corundum-type Ta2Mg4O9 by DFT (r2SCAN) -> volume V at T = 300 K 10.90 A^3/atom, ρ(300 K) 6.12 g/cm³, static-lattice bulk modulus 163 GPa, incompressibility at 0 K 158 GPa, incompressibility at 300 K 155 GPa, heat capacity Cp at 300 K 280 J/(mol K) [experiment: volume 10.82 Å³/atom (diffraction)]
Cu2YGe2 (space group I4/mmm) by DFT (r2SCAN) -> volume V at T = 300 K 16.92 A^3/atom, ρ(300 K) 7.09 g/cm³, static-lattice bulk modulus 110 GPa, incompressibility at 0 K 108 GPa, incompressibility at 300 K 104 GPa, heat capacity Cp at 300 K 122.0 J/(mol K)
In2IrSr (space group Cmcm) by DFT (r2SCAN) -> volume V at T = 300 K 24.58 A^3/atom, ρ(300 K) 8.61 g/cm³, static-lattice bulk modulus 57 GPa, incompressibility at 0 K 56 GPa, incompressibility at 300 K 54 GPa, heat capacity Cp at 300 K 100.4 J/(mol K)
BaGe4O9 (space group P321) by DFT (r2SCAN) -> volume V at T = 300 K 13.43 A^3/atom, ρ(300 K) 5.05 g/cm³, static-lattice bulk modulus 99 GPa, incompressibility at 0 K 97 GPa, incompressibility at 300 K 96 GPa, heat capacity Cp at 300 K 252 J/(mol K) [experiment: BaGe4O9 (P3): volume 13.17 Å³/atom (diffraction); BaGe4O9 (hexagonal): density 5.09 g/cm³]
tetragonal perovskite TiPbO3 by DFT (r2SCAN) -> volume V at T = 300 K 13.32 A^3/atom, ρ(300 K) 7.55 g/cm³, static-lattice bulk modulus 41 GPa, heat capacity Cp at 300 K 101.0 J/(mol K), specific heat c at T = 300 K 0.333 J/(g K) [experiment: volume 12.62 Å³/atom (298 K, diffraction), density 7.9 g/cm³ (single crystal), bulk modulus 85.7 GPa (tetragonal perovskite, X-ray diffraction), heat capacity 104.4 J/(mol K) (macedonite, 298.15 K)]
BaSi2O5 (space group Pnma) by DFT (r2SCAN) -> volume V at T = 300 K 15.34 A^3/atom, ρ(300 K) 3.70 g/cm³, static-lattice bulk modulus 57 GPa, incompressibility at 0 K 56 GPa, incompressibility at 300 K 54 GPa, heat capacity Cp at 300 K 134.4 J/(mol K) [experiment: volume 15.05 Å³/atom (diffraction), density 3.73 g/cm³, heat capacity 133.8 J/(mol K) (296.43 K)]
V3B2 (space group P4/mbm) by DFT (r2SCAN) -> volume V at T = 300 K 9.86 A^3/atom, ρ(300 K) 5.88 g/cm³, static-lattice bulk modulus 269 GPa, incompressibility at 0 K 263 GPa, incompressibility at 300 K 261 GPa, heat capacity Cp at 300 K 91.5 J/(mol K) [experiment: volume 10.02 Å³/atom (diffraction), density 5.75 g/cm³ (tetragonal, theoretical (X-ray) density)]
MgZn7Se8 (space group F-43m) by DFT (r2SCAN) -> volume V at T = 300 K 23.36 A^3/atom, ρ(300 K) 4.95 g/cm³, static-lattice bulk modulus 63 GPa, incompressibility at 0 K 62 GPa, incompressibility at 300 K 61 GPa, heat capacity Cp at 300 K 379 J/(mol K)